First-principles data

Mn₂LaSr₂O₇ [#139] / r²SCAN+U (remark: metallic, and in good metals electrons carry most of the heat) / bulk over shear modulus: 1.75 / longitudinal sound speed: 6.75 km/s / transverse sound speed: 3.84 km/s / mean sound speed: 4.27 km/s / Debye temperature: 548 K / minimum lattice thermal conductivity: 1.5 W/(m K)
GaAg₃Pd₄ [#139] / r2SCAN / reflectance (450 nm): 54 % / reflectance (550 nm): 59 % / reflectance (633 nm): 62 % / reflectance (650 nm): 62 %
Ga₃Hf₁₀Sb₃ [#189] / r2SCAN / resistivity times mean free path along worst axis: 34.6 ×10⁻¹⁶ Ω m²
Sr2RhAuIn4 [Amm2] / r2SCAN / mean Bader charge (Sr): 1.36 e / mean Bader charge (Rh): -1.17 e / mean Bader charge (Au): -1.33 e / mean Bader charge (In): -0.06 e
Pt₂IrMn [#123], neutral manganese-on-platinum antisite defect, 32-atom cell / WC / density of states within about 0.4 eV of the Fermi level: 0.886 states/eV per atom / spin polarisation near the Fermi level: 5.44 % / net spin moment of the cell: 2.665 μB / largest spin moment on one atom: 3.492 μB
WSnY₄S₂ [#10] / HSE06 / bulk modulus: 81 GPa
GaAlN2 [P3m1], Mg on Ga's site, in the growth that favours it most / r²SCAN with HSE06 band edges (remark: further charges may be stable) / formation energy with Fermi level at valence band top (charge 0): 2.07 eV / formation energy with Fermi level at valence band top (charge -1): 2.80 eV
ScSrAs [#129] / r²SCAN+rVV10 / permittivity at 633 nm (ε1): 4.0 / permittivity at 633 nm (ε2): 3.7
AlOCl [#29] / r²SCAN+rVV10 / electrons per atom (filled shells, Al 3p): 0.7 / band centre from the valence band top (filled shells, Al 3p): -3.98 eV / electrons per atom (filled shells, O 2p): 5.2 / band centre from the valence band top (filled shells, O 2p): -4.45 eV / electrons per atom (filled shells, Cl 3p): 5.4 / band centre from the valence band top (filled shells, Cl 3p): -1.27 eV
Sn2Pb2SSeTe2 [R3m] / BEEF-vdW (remark: doubtful: it includes the strain energy of another functional's geometry) / formation energy: -0.40 eV per atom
Pt2ZnGa [Fm-3m], (221) surface / r²SCAN+rVV10 / work function: 4.80 eV
LiRuO4 [Cmcm] / r2SCAN / resistivity times mean free path along worst axis: 71.0 ×10⁻¹⁶ Ω m² / spin polarisation of current: 100 %
Sc₂La₂O₅ [#74] / r2SCAN / plasma frequency: 0.44 eV / rms Fermi velocity: 1.95 ×10⁵ m/s / resistivity times mean free path: 552 ×10⁻¹⁶ Ω m² / lowest plasma frequency: 0.08 eV / highest plasma frequency: 0.54 eV / resistivity times mean free path along best axis: 350 ×10⁻¹⁶ Ω m²
Co₃MgBiO₈ [#166] / r²SCAN+U shifted to the HSE06 gap / refractive index at 589 nm (across c): 3.00 / refractive index at 589 nm (along c): 3.21
Sn₃Rh₄YSr₂ [#115] / r2SCAN / resistivity times mean free path along worst axis: 44.4 ×10⁻¹⁶ Ω m²
RhLaSe₃ [#62] / r²SCAN+rVV10 / shear modulus: 42 GPa / Young's modulus: 110 GPa
InBF₄ [#62] / r2SCAN / volume: 15.4 Å³ per atom [measured: volume 16.09 Å³/atom (diffraction)]
ZnAlAsSe [Cc], temperature: 300 / Boltzmann equation in r²SCAN+rVV10 / mean lattice thermal conductivity in r2SCAN with dispersion forces at 300 K: 11.4 W/(m K) / lattice thermal conductivity in its worst direction at 300 K by the Boltzmann equation in r2SCAN: 10.30 W/(m K) / ratio of the best direction's lattice thermal conductivity to the worst's at 300 K by the Boltzmann equation in r2SCAN: 1.22 / mean width of the phonons, as a share of their frequency, at 300 K by the Boltzmann equation in r2SCAN: 1.08 % / share of the lattice thermal conductivity that is tunnelling between modes at 300 K by the Boltzmann equation in r2SCAN: 0.90 %
BaAg2HfSe4 [I222] / r2SCAN / elastic Debye temperature: 146.5 K
Co3CuSe4S4 [C2/m] / PBEsol+DMFT / largest lasting moment of a d shell in the paramagnet: 0.160 μB / largest instantaneous moment of a d shell: 1.359 μB / mass enhancement of the quasiparticles: 1.168
Rh₅MoMg₄ [#123] / r2SCAN (remark: metallic, and in good metals electrons carry most of the heat) / bulk over shear modulus: 2.17 / longitudinal sound speed: 5.43 km/s / transverse sound speed: 2.90 km/s / mean sound speed: 3.24 km/s / Debye temperature: 394 K / minimum lattice thermal conductivity: 1.0 W/(m K)
SrB₂S₄ [#148] / PBEsol / volume: 21.7 Å³ per atom [measured: volume 21.93 Å³/atom (diffraction)]
ZnPd₆Mn₅ [#71] / r2SCAN / mean Bader basin volume (Mn): 11.4 Å³ / mean Bader basin volume (Pd): 17.7 Å³ / mean Bader basin volume (Zn): 11.9 Å³
CuNa₅N₂ [#139], at 6 GPa / HSE06 (remark: doubtful) / computed smallest direct gap: 0.920 eV